Computed values

Within r²SCAN, Zr substituting for Co at the type-B CoSi2(111)/Si(111) interface (1.95×10¹⁴ per cm²) (remark: another sort of site lies lower; a lone dopant may differ; an idealized interface; this method failed its lab check) is found to have a change in n-type Schottky barrier height (doped − undoped) of 0.02 eV.
Within r²SCAN with HSE06 band edges, Br(S) in K2ZnSb(SH)S3 (space group P-1, #2) (site 2i at 0.01 0.8 0.29) is found to have an emission FWHM at 300 K for hole capture in charge state 0 of 0.53 eV.
Within HSE, TiPtAu (space group P4/nmm, #129) (remark: without LO-TO splitting) is found to have a highest-frequency Γ mode without LO–TO splitting of 274 1/cm.
a Mn2Au(001) [I4/mmm]/LuTaO4(11-1) [P2/c] stack was studied in r²SCAN+rVV10, where its minimum distance across the interface d_min equals 1.87 Å and its interface dipole equals 0.0911 eV.
Li4WO5 (space group P-1, #2) was studied in r²SCAN, where its maximum polar-mode LO frequency ωLO equals 858 1/cm.
Experimentally, FeSn (P6/mmm) has a volume of 18.15 Å³/atom (diffraction). kagome FeSn (space group P6/mmm) was studied in r²SCAN, where its mean atomic volume equals 18.3 Å^3/atom.
Within Meep, on r²SCAN, VW2Mo2 (space group C2/m, #12) is found to have an image contrast of the mask's dense lines of 90.5 % and a two-pitch best-focus delta of the mask of 12.8 nm.
Within r²SCAN, HgMo6S8 (space group R-3, #148) is found to have a D_calc of 6.11 g/cc, a formation energy ΔEcp relative to the most competing phases of 37 meV atom⁻¹, a cohesive energy of 4.60 eV atom⁻¹ and a DOS at EF of 0.55 per eV per atom.